Simulation summary

PET-OMAD-S (machine-learned potential) gives NbAlHfN3 [P-3m1, No. 164] (P-3m1 order with 33% unlike pairs) an average volume per atom of 10 A^3/atom.
r²SCAN+rVV10 gives Bi2InCa [P4/mmm, No. 123] an E_form of -0.5 eV atom⁻¹.
r²SCAN+rVV10 with HSE06 band edges gives a tin atom occupying a bismuth lattice site (Sn_{Bi}) in Bi3LaTe6 [P2_1/m, No. 11] (site 2e at 0.6 0.25 0.15, in the growth that favours it most) an energy of defect formation with the Fermi level at the gap centre of 0.13 eV.
r²SCAN+U gives NiLiRb5Si2O8 [C2/c, No. 15] (at 300 K) a lattice thermal conductivity along the a axis of 1.0 W/m-K, a lattice thermal conductivity κl in the b direction of 0.55 W/m-K and a κph ∥ c of 0.80 W/m-K.
r2SCAN meta-GGA predicts that Al3ZnY [I4mm, No. 107] has an average Y Bader charge of 1.59 e, an average Zn Bader charge of -2.19 e and an average Al Bader charge of 0.20 e.
r2SCAN meta-GGA predicts that AlScO3 [R3c, No. 161] has an average volume per atom of 10 A^3/atom. Experiment gives AlScO3 (Pnma) a volume of 9.30 Å³/atom (293 K, diffraction).
r²SCAN+SOC predicts that BiP5 [P2_1/m, No. 11] (remark: The undoped crystal's own electrons and holes change the coefficient by 10 μV/K or more up to 10²⁰ per cm³ at 300 K, up to 10²⁰ at 600 K and up to 10²⁰ at 900 K, and the second set's often at heavier doping and lower temperature too. Those values, of which some even have their sign reversed, hang on the overlap, and on giving electrons and holes the same relaxation time. r2SCAN can close a real gap. HSE06 gives these bands no gap) has a σ/τ in the direction of maximum conductivity at zero doping and T = 300 K of 28 ×10¹⁸ per Ω m s, a σ/τ in the direction of maximum conductivity at zero doping and T = 600 K of 35 ×10¹⁸ per Ω m s, a σ/τ in the direction of maximum conductivity at zero doping and T = 900 K of 44 ×10¹⁸ per Ω m s, a second-largest principal value of intrinsic σ/τ at 300 K of 19 ×10¹⁸ per Ω m s, a second-largest principal value of intrinsic σ/τ at 600 K of 21 ×10¹⁸ per Ω m s and a second-largest principal value of intrinsic σ/τ at 900 K of 25 ×10¹⁸ per Ω m s.
r2SCAN meta-GGA predicts that the (110) surface of VNi3Te2Se2 [Cmm2, No. 35] (outermost layer a half layer of Ni, subsurface Te) has a magnetization integrated within the sphere around each topmost Ni atom of 0.61 Bohr magnetons and a magnetization integrated within the sphere around each topmost V atom of 0.20 Bohr magnetons.
r²SCAN+SOC predicts that valence-band holes in Hg3Te2S [Cmc2_1, No. 36] (remark: The undoped crystal's own electrons and holes change the coefficient by 10 μV/K or more up to 10¹⁹ per cm³ at 300 K, up to 10²⁰ at 600 K and up to 10²⁰ at 900 K, and the second set's often at heavier doping and lower temperature too. Those values, of which some even have their sign reversed, hang on the gap, and on giving electrons and holes the same relaxation time. r2SCAN usually makes a gap too narrow) has a S (600 K, doping 1e+18 cm⁻³) of -71 uV/K, a S (600 K, doping 1e+19 cm⁻³) of -17 uV/K, a S (600 K, doping 1e+20 cm⁻³) of 164 uV/K and a S (600 K, doping 1e+21 cm⁻³) of 67 uV/K.
r2SCAN meta-GGA predicts that Be2Rb4Cs2O5 [C2/m, No. 12] has a modulus of the beryllium nuclear quadrupole coupling e²Qq/h of 1.53 MHz and a Be NQR frequency ν_NQR (highest line) of 0.771 MHz.
r2SCAN meta-GGA predicts that NiTi3Hf3Sb2 [P-62m, No. 189] has a ρλ product along the least favorable axis of 176 ×10⁻¹⁶ Ω m².
HSE06+SOC gives electrons in Y2MgSe4 [Fd-3m] a S (300 K, doping 1e+18 cm⁻³) of -362 uV/K, a S (300 K, doping 1e+19 cm⁻³) of -176 uV/K and a S (300 K, doping 1e+20 cm⁻³) of -53 uV/K.